PbPd₅Sb (space group P4/mmm)
functional: r²SCAN
volume: 17.9 Å3/atom

CoSb₂F₁₂ (space group P-1)
functional: r2SCAN+U+rVV10
volume: 12.8 Å3/atom

Bi2Te3 (space group P21/m)
functional: GGA-PBEsol
volume: 35.0 Å3/atom
experiment: Bi2Te3 (R-3m): volume 33.87 Å³/atom (diffraction)

Ca₂Sr₃As₂Te₂ (space group R-3m)
functional: r2SCAN+rVV10
volume: 33.3 Å3/atom

MnK₂I₃Cl₃ (space group Fmm2)
functional: GGA-PBEsol
volume: 31.2 Å3/atom

Y₂AsS (space group R-3m)
functional: r2SCAN+rVV10
volume: 22.7 Å3/atom

HfNb₈ (space group I4/mmm)
functional: SCAN+rVV10
volume: 18.1 Å3/atom

GaInS₃ (space group P6₁)
functional: HSE
volume: 24.3 Å3/atom

TiPd₂O₆ (space group P4₂/mnm)
functional: r²SCAN
volume: 10.6 Å3/atom

Rb2KNpCl6 (space group P21/c)
functional: r2SCAN+rVV10
volume: 32.9 Å3/atom

KGeAs (space group P63mc)
functional: r2SCAN+rVV10
volume: 26.8 Å3/atom

GaAlAu₂SSe₃ (space group P1)
functional: GGA-PBEsol
volume: 22.7 Å3/atom

Ta5Cr4 (space group I4/mmm), -3% biaxial strain in the (110) plane
functional: GGA-PBEsol
volume: 14.4 Å3/atom

K2NdAcTe4 (space group P2/m)
functional: r2SCAN+rVV10
volume: 38.9 Å3/atom

PtMo2Se2Te4 (space group P-6m2), +1% biaxial strain in the (0001) plane
functional: r2SCAN+rVV10
volume: 25.7 Å3/atom

Sn2Ge9Si (space group P3m1)
functional: HSE
volume: 24.6 Å3/atom

La₆O₆SeS₂ (space group P-31m)
functional: r2SCAN-L
volume: 20.0 Å3/atom

GaAlIn₂P₂As₂ (space group P1)
functional: r²SCAN
volume: 24.2 Å3/atom

Bi₄Hf₅ (space group I4/m)
functional: r²SCAN
volume: 26.2 Å3/atom

Al₃N₂As (space group P3m1)
functional: HSE
volume: 13.8 Å3/atom

TiTaN (space group P4/nmm)
functional: r2SCAN-L
volume: 12.7 Å3/atom

NbOs3 (space group Pm-3m)
functional: optB88-vdW
volume: 15.1 Å3/atom

Ag₂Pd₅Th (space group I4/mmm)
functional: r2SCAN+rVV10
volume: 16.9 Å3/atom

InPtSr₂O₆ (space group Fm-3m)
functional: r²SCAN
volume: 13.3 Å3/atom

Hf₂ZrB₆ (space group P6/mmm)
functional: LDA
volume: 9.7 Å3/atom

SiO₂ (space group I-42d), +3% strain applied along the [110] axis
functional: GGA-PBEsol
volume: 15.6 Å3/atom
experiment: unstrained SiO2 (P3221): volume 12.55 Å³/atom (diffraction)

SiC (space group P-6m2), under 2 GPa pressure
functional: BEEF-vdW
volume: 13.8 Å3/atom
experiment: SiC (R3m) at ambient pressure: volume 10.35 Å³/atom (diffraction)

CuCsIBr₆ (space group P1)
functional: r2SCAN+rVV10
volume: 35.2 Å3/atom

BiAgRb₂F₆ (space group Fm-3m)
functional: r²SCAN
volume: 19.8 Å3/atom

Ba₂HgB₂O₆ (space group C2/m)
functional: r²SCAN
volume: 14.3 Å3/atom

Mg2Pd5Cu (space group P4/mmm)
functional: r²SCAN
volume: 14.8 Å3/atom

Hf2ZrCu6 (space group P6/mmm)
functional: r²SCAN
volume: 14.9 Å3/atom